{"formula": "Hg2Nb2O6Se", "sg": "Fd-3m", "xc": "r²SCAN", "density [g/cc]": 7.94, "energy above the lowest-energy combination of other phases [meV per atom]": 89, "cohesive energy (E_coh) [eV/atom]": 4.94}
{"formula": "monoclinic Na3BaAcO4", "sg": "Cm, monoclinic", "xc": "r²SCAN", "density [g/cc]": 5.04, "energy above the lowest-energy combination of other phases [meV per atom]": 28, "cohesive energy (E_coh) [eV/atom]": 4.52}
{"formula": "orthorhombic YAsTe", "sg": "Pnma, orthorhombic", "xc": "r²SCAN", "shear modulus μ [GPa]": 46, "elastic modulus [GPa]": 112}
{"formula": "tetragonal In2AlPAs2", "sg": "I-4m2, tetragonal", "xc": "GGA-PBEsol", "hole eff. mass (directional harmonic avg.) [m_0]": 0.110, "Voigt–Reuss–Hill shear modulus [GPa]": 32.46, "Young's modulus (Voigt–Reuss–Hill average) [GPa]": 83.41, "C11 [GPa]": 115.2, "C12 [GPa]": 28.98}
{"formula": "hexagonal MgTi4C2S", "sg": "P-6m2, hexagonal", "xc": "GGA-PBEsol", "room-temperature resistivity [uOhm cm]": 21.0}
{"formula": "CsHoSe2", "sg": "P63/mmc", "xc": "GGA-PBE", "density [g/cc]": 5.81, "energy above the lowest-energy combination of other phases [meV per atom]": -59}
{"formula": "SnGeO4", "sg": "Cmmm", "xc": "vdW-DF-C09", "calculated band-gap energy [eV]": 0.27}
{"formula": "LiTlS", "sg": "P4/nmm", "xc": "r²SCAN+rVV10, averaged at 300 K", "average effective mass of holes [m_0]": 0.79}
{"formula": "trigonal MgZnO2", "sg": "P3m1, trigonal", "case": "ε_biax = -1.5% in the (0001) plane", "xc": "MACE-MPA-0 (machine-learned potential)", "strain energy [meV per atom]": 3.747, "mean in-plane stress σ∥ (positive = tensile) [GPa]": -3.337}
{"formula": "tetragonal Be2TeS", "sg": "P-4m2, tetragonal", "xc": "DFT-LDA", "compression modulus [GPa]": 79}
{"formula": "Rb2Se", "sg": "Pnma", "xc": "HSE", "calculated lowest direct bandgap [eV]": 2.74}
{"formula": "Co2IrGa2", "sg": "P2/m", "xc": "DFT-LDA", "density [g/cc]": 12.51, "D(EF) [per eV per atom]": 0.64}
{"formula": "cubic perovskite cesium calcium fluoride", "sg": "Pm-3m, cubic", "case": "temperature: 300", "xc": "r²SCAN", "τ_4ph⁻¹/τ_tot⁻¹ for heat-carrying modes (r2SCAN-BTE, T = 300 K) [%]": 17, "Λ50 at room temperature (phonon BTE, r2SCAN) [nm]": 4.6}
{"formula": "rhombohedral GeScSbTe4", "sg": "R3m, rhombohedral", "xc": "DFT-LDA", "volume per atom [A^3/atom]": 28.5}
{"formula": "cubic diamond (carbon)", "case": "ε_biax = +1% in the (001) plane", "xc": "GGA-PBE", "calculated minimum direct energy gap [eV]": 5.392, "experimental value": "unstrained C (diamond, Fd-3m): smallest direct gap = 7.3 eV"}
{"formula": "tetragonal LiCu2NbS4", "sg": "P-42m, tetragonal", "xc": "HSE", "calculated band-gap energy [eV]": 2.32}
{"formula": "zinc-blende GaP", "sg": "F-43m", "case": "at 1.5 GPa", "xc": "PBEsol on HSE06 bands+SOC", "spherically averaged electron mobility μn (300 K) [cm2/V·s]": 287.7, "μh (300 K, directional average) [cm2/V·s]": 256.3, "experimental value": "GaP (F-43m) at ambient pressure: hole mobility = 150 cm²/(V s) (298 K); GaP (zincblende, F-43m): electron mobility = 160 cm²/(V s) (300 K, donor density about 1e17 cm-3)"}
{"formula": "SnSi3", "sg": "P-4m2", "xc": "HSE", "calculated minimum direct energy gap [eV]": 1.067}
{"formula": "W2Cl7", "sg": "P42/mmc", "xc": "r²SCAN+U+rVV10", "volume per atom [A^3/atom]": 27.2}
{"formula": "tetragonal strontium molybdate", "xc": "PET-OMAD-S (machine-learned potential)", "remark": "without LO-TO splitting", "top zone-centre optical mode [cm-1]": 872, "experimental value": "highest zone-centre phonon = 887 cm⁻¹ (powder, Raman)"}
{"formula": "HgCdSe2", "sg": "P-4m2", "xc": "r²SCAN+rVV10", "formation energy per atom [eV/atom]": -0.47}
{"formula": "InGaSSe", "case": "freestanding sheet, bilayer, 180° twist, S on top of Ga", "xc": "PET-MAD-S 1.6+D3(BJ) (machine-learned potential)", "interlayer binding energy Eb of the two sheets [J/m^2]": 0.299}
{"formula": "Pd5Ag2ZnSn2", "sg": "R-3m", "xc": "r²SCAN", "density [g/cc]": 10.70, "energy above the lowest-energy combination of other phases [meV per atom]": 49, "cohesive energy (E_coh) [eV/atom]": 3.81, "D(EF) [per eV per atom]": 0.33}
{"formula": "tetragonal LuPaO4", "sg": "P4/mmm, tetragonal", "xc": "HSE", "calculated lowest direct bandgap [eV]": 4.20}
{"formula": "rhombohedral NaYSe2", "sg": "R-3m, rhombohedral", "case": "ε_biax = -1.6% in the (0001) plane", "xc": "GGA-PBE", "volume per atom [A^3/atom]": 25.7}
{"formula": "orthorhombic MgRh3", "sg": "Imm2, orthorhombic", "xc": "r²SCAN", "net spin moment [μB per atom]": 0.00}
{"formula": "YInS3", "sg": "R3m", "xc": "r²SCAN+rVV10", "density [g/cc]": 3.93, "energy above the lowest-energy combination of other phases [meV per atom]": 67, "cohesive energy (E_coh) [eV/atom]": 4.78}
{"formula": "NaAg2", "sg": "Fd-3m", "xc": "GGA-PBEsol", "EPC constant λ": 0.181, "electron mean free path λ (300 K) [nm]": 27.14}
{"formula": "K4Cu4AlF15", "sg": "P21/m", "xc": "r²SCAN", "volume per atom [A^3/atom]": 13.2}
{"formula": "monoclinic LiCu2(BF4)F4", "sg": "P21/c, monoclinic", "xc": "r²SCAN+rVV10", "magnetic energy difference ΔE = E_other − EFM (lowest-energy other order) [meV per magnetic atom]": -5}
{"formula": "monoclinic potassium tetrafluorocuprate(II)", "sg": "C2/m, monoclinic", "xc": "r²SCAN", "max. atomic spin moment ms [μ_B]": 0.761}
{"formula": "Mg2Ni2MnF10", "sg": "P42/mnm", "xc": "r²SCAN+U", "density [g/cc]": 3.98}